Experiment gives ThSn3 (Pm-3m, 4 atoms per cell, compiled from Ferro) a cell volume V of 105 Å³.

Experiments find that UB2C (β, rhombohedral, R-3m, hexagonal axes, 36 atoms per cell, powder x-ray diffraction) has a cell volume V of 399.1 Å³.